Computed values

LuFeO3 orthoferrite by BEEF-vdW => formation energy -2.42 eV/atom
ZrPd5As (P4/mmm), neutral As-on-Pd antisite (11-fold site), 28-atom cell, from the pure elements by DFT-r2SCAN => formation energy 1.82 eV
Ag2 Ba1 Ga3 (#191) by DFT-PBEsol => elastic constant C44 36.33 GPa, Poisson's ratio (Hill average) 0.290, longitudinal speed of sound in a polycrystal 3.813 km/s, transverse speed of sound in a polycrystal 2.074 km/s, elastic Debye temperature 250.6 K
O12 Te1 Y6 (#148) by DFT-r2SCAN => mean Bader charge (Y) 2.24 e, mean Bader charge (Te) 3.40 e, mean Bader charge (O) -1.40 e
Al1 Sn2 Ti8 (#12) by DFT-r2SCAN => plasma frequency 1.43 eV, rms Fermi velocity 1.39 ×10⁵ m/s, resistivity times mean free path 36.3 ×10⁻¹⁶ Ω m², lowest plasma frequency 1.06 eV, highest plasma frequency 1.78 eV, resistivity times mean free path along best axis 24.5 ×10⁻¹⁶ Ω m²
1T-TaTe2 (#164) by vdW-DF3-opt2 => volume 26.6 Å³/atom; vs experimental value: TaTe2 (C2/m): volume 26.32 Å³/atom (diffraction)
Ba2 Ca1 La1 S4 (#10) by r2SCAN+rVV10 => colour CIELAB (L*) 34, colour CIELAB (a*) 0.00, colour CIELAB (b*) -12, colour CIELAB (C*) 12
Ga2 Na1 Te4 Tl1 (#124) by DFT-r2SCAN => volume 30.5 Å³/atom
Ag2CdZn3Ga2S8 (P1), (010) surface, ending in AgS over GaS, from the bulk band edges by DFT-HSE06 => surface ionization energy 6.75 eV
CuAsTe2 (Pnma) by r2SCAN+rVV10 => electrons per atom (filled shells, As 4s) 1.9, band centre from the valence band top (filled shells, As 4s) -11.00 eV, electrons per atom (filled shells, As 4p) 3.1, band centre from the valence band top (filled shells, As 4p) -3.93 eV, electrons per atom (filled shells, Cu 3d) 9.8, band centre from the valence band top (filled shells, Cu 3d) -2.64 eV
Cd2 Gd1 Yb1 (#225) by DFT-r2SCAN => nearest neighbours (Gd–Cd) 3.25 Å, nearest neighbours (Yb–Cd) 3.25 Å
LaLu2AlO6 (Pmn21), (010) surface, 11.1 Å film by r2SCAN+D3(BJ) => surface ionization energy 4.87 eV
Ce3Ag4Sn4 (Immm) by DFT-r2SCAN => states at Fermi level with spin-orbit coupling 0.28 per eV per atom
pyrite-type SiN2, ε_biax = -2.4% in the (001) plane by DFT-HSE06 => density 4.491 g/cm³, mean distance to the nearest neighbour 1.575 Å, shortest distance from N to its first shell of neighbours 1.442 Å, longest distance from N to its first shell of neighbours 1.442 Å, strain normal to the (001) plane 0.905 %
Bi1 S4 Tl2 Y1 (#10) by r2SCAN+rVV10 => hole mass (at 3° from the normal to the ab plane) 0.31 m_e, hole mass (at 3° from a) 0.63 m_e, hole mass (along b) 0.68 m_e
Ag1 In2 (#129) by DFT-r2SCAN => formation energy 0.00 eV/atom
C1 Hf1 Ru3 (#221) by HSE03 => density of states within about 0.4 eV of the Fermi level 0.234 states/eV per atom
rutile MgF2 (P42/mnm), holes by r2SCAN+SOC => Seebeck coefficient at 900 K (doping 1e+18 per cm³) 812 μV/K, Seebeck coefficient at 900 K (doping 1e+19 per cm³) 614 μV/K, Seebeck coefficient at 900 K (doping 1e+20 per cm³) 417 μV/K, Seebeck coefficient at 900 K (doping 1e+21 per cm³) 232 μV/K
Ga2 S4 Sr1 (#70) by LAK => lattice constant a 12.375 Å, lattice constant b 20.821 Å, lattice constant c 21.163 Å; vs experimental value: a = 12.222, b = 20.501, c = 20.843 Å (orthorhombic layered, single crystal, 293 K, Fddd setting, single-crystal XRD, on the paper's own axes)
Ga1 O2 P1 S2 (#1) by DFT-r2SCAN => hole mass (at 4° from [101]) 0.79 m_e, hole mass (at 13° from the normal to the ac plane) 1.8 m_e, hole mass (at 13° from [10−1]) 2.9 m_e
Cu1 Ga1 O6 W2 (#146), ε_biax = +0.8% in the (0001) plane by PBEsol+DMFT => calculated band gap 0.00 eV
LaB3O6 (C2/c), Ge on B's site, site 8f at 0.23 0.43 0.08 by r2SCAN with HSE06 band edges => transition level above valence band (+1/-1) 3.45 eV, transition level below conduction band (+1/-1) 3.94 eV, transition level above valence band (-1/-3) 6.17 eV, transition level below conduction band (-1/-3) 1.23 eV
Cs2 Hg3 S4 (#72) by DFT-HSE06 => calculated band gap 2.90 eV; vs experimental value: band gap 2.8 eV
C16H28Cl6MnN4 (P-1) by r2SCAN+rVV10 => site moments (Mn) 4.43 μB